Calculated properties

TiMn6Ge6 (Immm) by r2SCAN -> density 7.43 g/cm³, energy above competing phases 48 meV/atom, cohesive energy 3.85 eV/atom, states at Fermi level 0.35 per eV per atom
orthorhombic TlW<sub>6</sub>Br<sub>9</sub>Cl<sub>4</sub> (Imm2, No. 44) by DD-RSH-CAM with spin-orbit coupling -> calculated band gap 3.53 eV
CsPb2Ta3O10 (Amm2) by r2SCAN -> formation energy -2.62 eV per atom
T2-MgAl<sub>2</sub>C<sub>2</sub>, gap: HSE06, wavelength: 589, thickness: 500 by r²SCAN with independent particles and HSE06's gap, at long wavelengths -> long-wave refractive index by independent particles 2.63, long-wave birefringence by independent particles 0.196
beta-Mg3As2 (P-3m1) by r²SCAN+rVV10 -> formation energy -0.76 eV per atom; vs observed: Mg3As2 (phase not stated): formation enthalpy = -88.8 kcal/mol (298 K)
monoclinic NaB<sub>2</sub>F<sub>7</sub> (C2/c, No. 15) by r²SCAN, of the electrons alone, at long wavelengths -> birefringence 0.018, refractive index 1.284
triclinic (S<sub>4</sub>Br<sub>2</sub>)(BBr<sub>3</sub>)<sub>2</sub> (P1, No. 1) by r²SCAN+D4 -> volume 32.4 Å³ per atom
tetragonal Cs<sub>2</sub>CoF<sub>5</sub> (I4mm, No. 107) by r2SCAN -> formation energy -2.61 eV per atom
zinc-blende BeS (F-43m, No. 216) by r2SCAN -> magnetic moment 0.00 μB per atom
cubic K<sub>2</sub>MnCl<sub>6</sub> (Fm-3m, No. 225) by r²SCAN+rVV10 -> largest atomic moment 2.90 μB, magnetisation 0.00 T, lead of parallel spins over the best other order -5 meV per magnetic atom
NaBiS2 (R-3m) by PBE -> volume 24.4 Å³ per atom
tetragonal ThIr<sub>2</sub>Si<sub>2</sub> (I4/mmm, No. 139) by PBEsol -> calculated band gap 0.00 eV; vs observed: ThIr2Si2 (P4/nmm): band gap = 0 eV (a metal, no gap)